Simulation summary

According to r2SCAN+D3(BJ), C4H5BrN2O (P-1) (-1% biaxial strain in the (001) plane) has a cell volume per atom of 11 Å^3/atom. As measured, unstrained C4H5BrN2O (P-1) has a volume of 11.53 Å³/atom (293 K, diffraction).
According to DFT (PBEsol), RbPbSbCl₆ (P312) (at a pressure of 1.5 GPa) has a cell volume per atom of 31 Å^3/atom.
At the r2SCAN+rVV10 level, CsAgScCl5 (C2/c) shows a cell volume per atom of 29 Å^3/atom.
According to r2SCAN meta-GGA, Zn₂Ga₃Al₄ (C2/m) has a cell volume per atom of 16 Å^3/atom.
According to DFT (PBEsol), LiCoN (Pmn2₁) (+3% biaxial strain parallel to (010)) has a cell volume per atom of 10 Å^3/atom.
At the TM level, A15 Mo₃Sn shows a cell volume per atom of 16 Å^3/atom.
At the SevenNet-0 (machine-learned potential) level, Sr₃OS₂ (P-3m1) shows a cell volume per atom of 24 Å^3/atom.
At the r2SCAN meta-GGA level, RuGe₂ (C2/m) shows a cell volume per atom of 16 Å^3/atom.
According to DFT (PBEsol), Sr₂MgH₆ (P-3m1) has a cell volume per atom of 12 Å^3/atom.
According to r2SCAN meta-GGA, NaLiPbO₃ (C2/m) has a cell volume per atom of 12 Å^3/atom.
At the rev-vdW-DF2 level, CsCl-type PdAl shows a cell volume per atom of 14 Å^3/atom.
According to r2SCAN meta-GGA, SmB₂C₂ (P4/mbm) has a cell volume per atom of 11 Å^3/atom.
At the DFT (PBEsol) level, Ti4Zn3 (P6/mmm) shows a cell volume per atom of 15 Å^3/atom.
According to r2SCAN+U+rVV10, MgNiO₂ (R-3m) has a cell volume per atom of 9 Å^3/atom.
At the TM level, ZrNi₂Si₂ (I4/mmm) shows a cell volume per atom of 13 Å^3/atom. As measured, it has a volume of 13.61 Å³/atom (diffraction).
According to r2SCAN meta-GGA, Rb₂CrPu₃O₁₂ (C2/m) has a cell volume per atom of 17 Å^3/atom.
According to r2SCAN+rVV10, K₂PaSb₂Se₆ (C2/m) has a cell volume per atom of 32 Å^3/atom.
According to DFT-LDA, ordered In₀.₂₅Ga₀.₅Al₀.₂₅Sb (Fmm2) has a cell volume per atom of 29 Å^3/atom.
At the r2SCAN+U+rVV10 level, Bi2CuFeO6 (R3) shows a cell volume per atom of 12 Å^3/atom.
According to DFT (PBEsol), Sc2TiNbO7 (Cm) has a cell volume per atom of 13 Å^3/atom.
At the r2SCAN meta-GGA level, CdPbF₆ (R-3) (remark: doubtful: two programs disagree under PBEsol) shows a cell volume per atom of 16 Å^3/atom.
At the r2SCAN meta-GGA level, SrMg₂ZnSn (I4mm) shows a cell volume per atom of 26 Å^3/atom.
At the r2SCAN+rVV10 level, LaAmBr4 (C2/c) shows a cell volume per atom of 31 Å^3/atom.
At the HSE06 hybrid DFT level, SrB₆ (Pm-3m) shows a cell volume per atom of 10 Å^3/atom.
At the r2SCAN meta-GGA level, MgCu (Pm-3m) shows a cell volume per atom of 15 Å^3/atom.
According to MACE-MPA-0 (machine-learned potential), ordered TaMo₀.₅W₁.₅ (Cmmm) has a cell volume per atom of 17 Å^3/atom.
According to r2SCAN meta-GGA, Ir₄CuAl₅ (P4/mmm) has a cell volume per atom of 13 Å^3/atom.
According to r2SCAN meta-GGA, Pd₃Ag₂Au₃ (I-4m2) has a cell volume per atom of 16 Å^3/atom.
According to r2SCAN+rVV10, TeO₂ (Aea2) has a cell volume per atom of 14 Å^3/atom. In experiments on TeO2 (P41212), the volume is 14.70 Å³/atom (diffraction).
At the rev-vdW-DF2 level, TiSn₃SSe₇ (Pm) shows a cell volume per atom of 25 Å^3/atom.
At the BEEF-vdW level, NaTlCaS₂ (C2/m) shows a cell volume per atom of 27 Å^3/atom.
At the r2SCAN meta-GGA level, Tl2PdF4 (I4/mmm) shows a cell volume per atom of 18 Å^3/atom.